r2SCAN gives BaPd2SnP [P4/nmm] an E_form of -0.79 eV per atom.
r2SCAN predicts that Co2Ag5Al [P4mm] has an E_form of 0.13 eV per atom.
vdW-DF-cx gives sulphotsumoite (Bi3Te2S) an E_form of -0.24 eV per atom.
PET-OMAD-S (machine-learned potential) predicts that WNb [R-3m] has an E_form of 0.43 eV per atom.
BEEF-vdW gives epsilon-cobalt monosilicide an E_form of -0.55 eV per atom. As measured, it has a formation enthalpy of -94.59 kJ/mol, or -0.4902 eV/atom (298 K, Knudsen effusion mass spectrometry).
r2SCAN predicts that TiNbZn [P4/nmm] has an E_form of -0.08 eV per atom.
r2SCAN predicts that α-La(IO3)3 has an E_form of -1.06 eV per atom. In the lab, La(IO3)3 (phase not stated) shows a formation enthalpy of -1397 kJ/mol (298.15 K).
r2SCAN+rVV10 predicts that SrBi2SnS6 [R3] has an E_form of -0.81 eV per atom.
r2SCAN+rVV10 gives KNaCeBr6 [P42nm] an E_form of -1.80 eV per atom.
WC predicts that Cd2Hg4S3Se3 [Cm] has an E_form of -0.38 eV per atom.
r2SCAN gives YLuAu4O8 [I-4] an E_form of -1.48 eV per atom.
PET-OMat-S+D3(BJ) (machine-learned potential) gives LiCdSb [P63mc] an E_form of -0.32 eV per atom.